Computed values

| Formula | Space group | Case | Functional | Remark | Result | measured |
|---|---|---|---|---|---|---|
| gray As | R-3m | - | RPBE | it relaxed far from the starting structure; from a calculation that gave no moduli | c11 69.0 GPa; c12 12.2 GPa; c13 0.2 GPa; c33 0.4 GPa; c44 0.2 GPa; c66 28.4 GPa | C11 123.6 GPa (α-As), C12 19.7 GPa (α-As), C13 62.3 GPa (α-As), C33 58.7 GPa (single crystal, ultrasonic pulse echo), C44 22.57 GPa (295 K, quoted from Pace et al.), C66 50 GPa (single crystal, ultrasonic pulse echo) |
| monoclinic Ti2Mo4Al3C3 | C2/c, no. 15 | - | DFT (r2SCAN) | - | plasma energy 3.10 eV; Fermi-surface rms average of vF 3.40 ×10⁵ m/s; interconnect figure of merit ρλ 18.3 ×10⁻¹⁶ Ω m²; plasma frequency along the direction where it is lowest 2.07 eV; Drude plasma energy (maximum over directions) 3.64 eV; best-axis ρλ 14.1 ×10⁻¹⁶ Ω m² | - |
| orthorhombic Pr2GeAs | Cmcm, no. 63 | (101) slab | DFT (r2SCAN) | - | surface energy 0.77 J m-2 | - |
| tetragonal ZrS | P4/nmm, no. 129 | - | DFT (LDA) | - | mean density of states in a window of roughly ±0.4 eV centred on EF 0.605 states/eV per atom | - |
| tetragonal GeSi3 | P-4m2, no. 115 | - | HSE06 + spin-orbit coupling | - | conductivity-to-relaxation-time ratio (undoped, a direction, 600 K) 0.00072 ×10¹⁸ per Ω m s; conductivity-to-relaxation-time ratio (undoped, a direction, 900 K) 0.030 ×10¹⁸ per Ω m s; intrinsic σ/τ along c at 600 K 0.00099 ×10¹⁸ per Ω m s; intrinsic σ/τ along c at 900 K 0.037 ×10¹⁸ per Ω m s | - |
| orthorhombic SrSnSb | Cmcm, no. 63 | - | r²SCAN+rVV10 | - | interband ε2 at 3 eV 16; interband ε2 at 5 eV 5.9 | - |
| orthorhombic LiCuVO4 | Imma, no. 74 | - | r²SCAN+D4 | - | site-resolved spin magnetic moment of Cu 0.67 Bohr magnetons | ordered moment 0.31 μB (orthorhombically distorted inverse spinel, single crystal, for Cu, elastic neutron diffraction) |
| cubic Bi2Nb3Te5 | I-43m, no. 217 | temperature: 600, bands: hse06, carriers: holes, doping: 19 | AMSET without the carriers' screening of phonons (r²SCAN's bands fitted to HSE06's, with spin-orbit coupling) | - | S (AMSET, p = 10¹⁹ cm⁻³, T = 600 K) 460 μV K⁻¹; AMSET-calculated p-type power factor maximized over carrier concentration at 600 K 86.3 μW/(cm K²); peak thermoelectric power factor (PF) for holes along the most favorable axis calculated with AMSET at 600 K 86.3 μW/(cm K²); AMSET peak σS² along the most favorable axis divided by σS² along the least favorable axis at equal p-type doping and 600 K 1.0; ZT_max (p-type, T = 600 K, κph assumed) 2.15 | - |
| trigonal AlSiO3 | P-31m, no. 162 | at 300 K | DFT (r2SCAN) | - | frequency ω at which the normalized cumulative κL of 100 nm grains reaches 50% 188 cm-1; frequency ω at which the normalized cumulative κL of 100 nm grains reaches 90% 398 cm-1 | - |
| rhombohedral Ir3Ga4 | R-3m, no. 166 | - | DFT (r2SCAN) | - | B0 201 GPa | - |
| trigonal Bi4In2S9 | P-3c1, no. 165 | - | r²SCAN + spin-orbit coupling | The undoped crystal's own electrons and holes change the coefficient by 10 μV/K or more up to 10¹⁸ per cm³ at 600 K and up to 10¹⁹ at 900 K, and the second set's often at heavier doping and lower temperature too. Those values hang on the gap, and on giving electrons and holes the same relaxation time. r2SCAN usually makes a gap too narrow. HSE06 gives these bands a gap of 0.86 eV | undoped Seebeck coefficient at 300 K -342 μV K⁻¹; undoped Seebeck coefficient at 600 K -163 μV K⁻¹; undoped Seebeck coefficient at 900 K -104 μV K⁻¹ | - |
| Ca16Ti15TeO48 | P1 | - | r²SCANh | - | net magnetization 0.00 μB per atom | - |
| ilmenite-type CaSnO3 | - | interstitial Ca (Ca_i) | r²SCAN with HSE06 band edges | - | unpaired-spin count for q = +2 0.00; unpaired-spin count for q = +1 1; unpaired-spin count for q = 0 0.00 | - |
| orthorhombic SrAg6In6 | Immm, no. 71 | - | DFT (r2SCAN) | - | hyperbolic bandwidth 0.00 eV; average interband ε₂ between 800 and 2500 nm 59 | - |
| trigonal Y2In2SeS3 | P3m1, no. 156 | - | r²SCAN and r²SCAN+rVV10 | - | ordinary refractive index 2.766; refractive index for light polarized along the c axis 2.911 | - |
| tetragonal Pd2PtS3 | P42/mmc, no. 131 | - | DFT (r2SCAN) | - | crystallographic density Dx 7.42 g/cm^3; energy above the convex hull of competing phases 4 meV atom⁻¹; cohesive energy 4.27 eV/atom | - |
| orthorhombic Ti3GeO | Cmcm, no. 63 | - | DFT (r2SCAN) | - | elastic constant C11 225 GPa; elastic constant C12 153 GPa; elastic constant C13 133 GPa; elastic constant C22 228 GPa; elastic constant C23 111 GPa; elastic constant C33 355 GPa | - |
| α-MnTe | P63/mmc, no. 194 | - | hybrid DFT (HSE06) | - | calculated electronic band gap 1.32 eV | optical gap 1.3 eV (NiAs type, approximate value) |
| YCuSe2 | P2/m | - | DFT (r2SCAN) | - | shortest Cu–Se bond length 2.45 Å; shortest Y–Se bond length 2.86 Å | - |
| Ba2CaGa2P4 | C2/m | - | r²SCAN+rVV10 | - | electron effective mass mn* (density of states) 0.54 m0; electron effective density of states (Nc) at 300 K 1e+19 cm^-3; ΔE to next CB 0.82 eV; hole effective mass 0.72 m0; mdh* 2.5 m0; Nv at 300 K 1e+20 cm^-3 | - |
| Sr4Th3UN8 | R-3m | - | DFT (r2SCAN) | - | strontium 4d density of states at the Fermi energy per eV per strontium atom 0.44; thorium 6d density of states at the Fermi energy per eV per thorium atom 0.37; thorium 5f density of states at the Fermi energy per eV per thorium atom 0.072; uranium 6d density of states at the Fermi energy per eV per uranium atom 0.17; uranium 5f density of states at the Fermi energy per eV per uranium atom 1.50; nitrogen 2p density of states at the Fermi energy per eV per nitrogen atom 0.030 | - |
| Y3MoO6 | R-3 | - | r²SCAN+U | - | maximum integrated spin magnetization within an atomic sphere 1.82 Bohr magnetons | - |
| tetragonal SrGa2Sn2 | I4/mmm, no. 139 | - | hybrid DFT (HSE06) | - | calculated electronic band gap 0.00 eV | - |
| monoclinic Cs2TlF5 | C2/m, no. 12 | - | DFT (r2SCAN) | - | me*[010] 0.64 m0; me* (3° from a*) 0.97 m0; electron effective mass at 3° from the c axis 1.1 m0 | - |
| C12H19NOZn | P-1 | - | r²SCAN+rVV10 | - | modulus of the zinc nuclear quadrupole coupling e²Qq/h 37.2 MHz; Zn NQR frequency ν_NQR (highest line) 11.0 MHz; oxygen electric field gradient (Vzz) 15.7 ×10²¹ V/m²; electric field gradient asymmetry η at the oxygen nucleus 0.44; modulus of the oxygen nuclear quadrupole coupling e²Qq/h 9.74 MHz; O NQR frequency ν_NQR (highest line) 2.82 MHz | - |
| trigonal Na2Ta2Se3S | P3m1, no. 156 | +2% biaxial strain in the (0001) plane, other dimensions held | B1WC | - | calculated electronic band gap 1.09 eV | - |
| cubic Cs4In3PuBr12 | Im-3m, no. 229 | - | r²SCAN+rVV10 | - | net magnetization 0.25 μB per atom | - |
| tetragonal CuMg2GaSe4 | I-42m, no. 121 | - | DFT (r2SCAN) | - | Pugh's ductility index (B/G) 2.60; speed of longitudinal sound waves 4.50 km s⁻¹; shear sound velocity 2.27 km s⁻¹; mean acoustic wave velocity 2.54 km s⁻¹; characteristic Debye temperature Θ 262 K; amorphous limit of the lattice thermal conductivity 0.60 W m⁻¹ K⁻¹ | - |
| rhombohedral KAlS2 | R-3m, no. 166 | - | PET-OMAD-S (machine-learned potential) | - | min. optical phonon freq. at Γ (imag. as negative) 117.7 cm-1; average κL at 300 K 4.782 W m⁻¹ K⁻¹; κ_lat ⊥ c at 300 K 5.457 W m⁻¹ K⁻¹; c-axis component of the lattice thermal conductivity tensor at 300 K 3.432 W m⁻¹ K⁻¹; lattice thermal conductivity (κxx + κyy + κzz)/3 at 300 K with one isotope per element 4.814 W m⁻¹ K⁻¹ | - |
| rhombohedral ZrNb2C2 | R-3m, no. 166 | (0001) slab | DFT (r2SCAN) | - | work function 4.62 eV | - |
| tetragonal Hf2Pt2AlSb | I-42d, no. 122 | electrons | r²SCAN + spin-orbit coupling | The undoped crystal's own electrons and holes change the coefficient by 10 μV/K or more up to 10¹⁸ per cm³ at 900 K, and the second set's often at heavier doping and lower temperature too. Those values hang on the gap, and on giving electrons and holes the same relaxation time. HSE06 gives these bands a gap of 1.24 eV | S (300 K, doping 1e+18 cm⁻³) -499 μV K⁻¹; S (300 K, doping 1e+19 cm⁻³) -308 μV K⁻¹; S (300 K, doping 1e+20 cm⁻³) -161 μV K⁻¹; S (300 K, doping 1e+21 cm⁻³) -55 μV K⁻¹ | - |
| cubic Sb2Ga2PAs3 | F-43m, no. 216 | - | DFT (r2SCAN) | - | average volume per atom 27.7 Å³/atom | - |